Calculated properties

Compound, Space group, System, Functional, Remark, Result, experimental value
CaCdAl8O14, C2, "+1.5% uniaxial strain along [010], other dimensions held", DFT (LDA), -, theoretical band gap 3.18 eV, -
GaS, "R3̄m, No. 166", -1.2% [112̄0] uniaxial strain, DFT (LDA), -, atomic volume 20.8 A^3/atom, unstrained GaS (P63/mmc): volume 21.57 Å³/atom (diffraction)
Cu2Ag2Au3, Cmmm, -, DFT (r2SCAN), -, imaginary part of the interband dielectric function at 0.5 eV 59; imaginary part of the interband dielectric function at 0.75 eV 27; imaginary part of the interband dielectric function at 1 eV 12; imaginary part of the interband dielectric function at 1.25 eV 6.1; imaginary part of the interband dielectric function at 1.5 eV 4.1; imaginary part of the interband dielectric function at 2 eV 6.9, -
GaSc₅S₄, "I4/m, No. 87", (310) surface plane, DFT (r2SCAN), -, E_surf 0.73 J m⁻², -
orthorhombic Ta₂CuO₆, -, -, r²SCAN and HSE06, -, highest longitudinal-optic (LO) polar mode frequency 941 cm⁻¹, -
Sn₄AlCsGe, "Fdd2, No. 43", -, DFT (r2SCAN), -, rigidity modulus 16 GPa; elastic modulus (E) 42 GPa, -
GeSiSe₃, "C2/m, No. 12", for T = 300 K, r²SCAN+rVV10, -, Λ_median of heat-carrying phonons 21 nm; median group velocity v_g of the heat carriers 2.1 km/s; median τ of heat-carrying phonons 9.6 ps, -
Bi₃AsS₆, "Cmc2₁, No. 36", -, r²SCAN + SOC, "The undoped crystal's own electrons and holes change the coefficient by 10 μV/K or more up to 10¹⁸ per cm³ at 900 K, and the second set's often at heavier doping and lower temperature too. Those values hang on the gap, and on giving electrons and holes the same relaxation time. r2SCAN usually makes a gap too narrow. HSE06 gives these bands a gap of 1.38 eV", undoped Seebeck coefficient at 600 K 21 μV/K; undoped Seebeck coefficient at 900 K 34 μV/K, -